LiFeCrVO7 [P1]
functional: r2SCAN+U
formation enthalpy: -2.03 eV per atom

InBi2Te (indium bismuth telluride) [R-3m]
functional: r2SCAN+rVV10, from the optical spectrum
intraband plasma frequency: 8.24 eV

NaNbO2 (sodium niobium oxide) [P63/mmc]
functional: DFT (PBEsol)
V/N: 10.8 Å3/atom
experimental value: volume 11.01 Å³/atom (diffraction)

CuNi2FeO4 (copper nickel iron oxide) [Cmmm]
functional: r2SCAN+U
V/N: 9.5 Å3/atom